Computed values

Zr2OCl in P-3m1, #164 was studied in r2SCAN+rVV10, where its enthalpy of formation equals -2.05 eV atom⁻¹. Within DFT-PBE, Rb2LiSn4 in P422 is found to have an enthalpy of formation of -0.13 eV atom⁻¹. RhH2 in Fm-3m, #225 was studied in DFT (r2SCAN), where its density ρ equals 8.60 g/cc, its formation energy with respect to competing phases equals 22 meV/atom, its atomization energy per atom equals 3.37 eV atom⁻¹ and its D(E_F) equals 0.24 per eV per atom. Li4Cr2Ti3O11 in C2/m was studied in DFT (r2SCAN), where its maximum local moment m_max equals 2.28 μB, its magnetic polarization J equals 0.00 T and its lowest energy among non-FM spin configurations, referenced to FM equals -20 meV per magnetic atom. ScSbO3 in Pnma was studied in DFT (r2SCAN), where its cell volume per atom equals 12.8 Å3/atom. Experimentally, SnCu2Tl2S4 (orthorhombic) has a band gap of 1.4 eV. SnCu2Tl2S4 in C222, #21 was studied in HSEsol, where its calculated energy band gap equals 0.89 eV. Cs2Hg2O3 in Imm2 was studied in DFT (r2SCAN), where its density ρ equals 5.67 g/cc, its formation energy with respect to competing phases equals 65 meV/atom and its atomization energy per atom equals 2.42 eV atom⁻¹. Within r2SCAN+rVV10, MgBePH in P3m1 is found to have a density ρ of 2.26 g/cc, a formation energy with respect to competing phases of 71 meV/atom, an atomization energy per atom of 3.30 eV atom⁻¹ and a D(E_F) of 0.01 per eV per atom. Within DFT (r2SCAN), LaTlSe4 in P4/nbm, #125 is found to have a cell volume per atom of 29.1 Å3/atom. FeBiTlO3Br in P4/nmm, #129 was studied in r2SCAN+U+rVV10, where its cell volume per atom equals 17.9 Å3/atom. Rb2PdF4 in P4/mmm was studied in DFT (r2SCAN), where its net magnetic moment μ equals 0.00 μ_B/atom. Within r2SCAN+rVV10, NaAgIn2Te4 in I-42m is found to have a density ρ of 5.13 g/cc and an atomization energy per atom of 2.93 eV atom⁻¹. Experimentally, MgSiO3 (R-3) has a highest zone-centre phonon of 802 cm⁻¹ (powder, 293 K, Raman spectroscopy). akimotoite (MgSiO3) was studied in DFT-PBEsol (remark: without LO-TO splitting), where its ω_max(Γ) equals 776 cm⁻¹. Ni2K5O6 in Immm, #71 was studied in DFT (r2SCAN), where its density ρ equals 2.96 g/cc, its formation energy with respect to competing phases equals 68 meV/atom and its atomization energy per atom equals 3.62 eV atom⁻¹. Hf2La2N7 in C2/m, #12 was studied in DFT (r2SCAN), where its cell volume per atom equals 14.6 Å3/atom. Within r2SCAN+rVV10, Rb2TeBr4 in P4/mmm, #123 is found to have a static dielectric constant ε_0 of 6.7. K5Sb4 in C2/m was studied in DFT (r2SCAN), where its enthalpy of formation equals -0.59 eV atom⁻¹. When Ta3Sn (Pm-3n) is measured, a = 5.277 Å (A15). Within DFT (r2SCAN), Ta3Sn in Pm-3n is found to have a density ρ of 14.77 g/cc, an avg. NN distance r_NN of 2.728 Å, a lattice constant a of 5.299 Å and a mean bond length between the Ta site and its 14 nearest neighbours of 3.079 Å. Within DFT (r2SCAN), Rh2Te3 in P6_322, #182 is found to have a cell volume per atom of 23.1 Å3/atom. As measured, HgS (F-43m) has a C11 of 81.3 GPa (cubic), a C12 of 62.2 GPa (β, 300 K) and a C44 of 26.4 GPa (β, 300 K). metacinnabar (HgS) was studied in DFT-PBEsol, where its G_H equals 15.88 GPa, its polycrystalline Young's modulus (Hill) equals 43.79 GPa, its C11 equals 71.12 GPa, its C12 equals 54.68 GPa, its C44 equals 24.63 GPa and its ν (Hill average) equals 0.379. Within r2SCAN+rVV10, InTlI2 in R-3m, #166 is found to have a net magnetic moment μ of 0.00 μ_B/atom. A 2D slab of Bi4S3Te3 in C2/m, #12 (2-layer) was studied in PBE+D3(BJ), where its cleavage energy equals 0.38 J/m^2. Within r2SCAN+U, IrCo3O6 in R3, #146 is found to have an enthalpy of formation of -1.11 eV atom⁻¹. Ni2Co4Hf3Si6 in Fmmm, #69 was studied in DFT-PBE (remark: doubtful: it includes the strain energy of another functional's geometry), where its energy relative to the F222 ordering equals -9.003 meV/atom.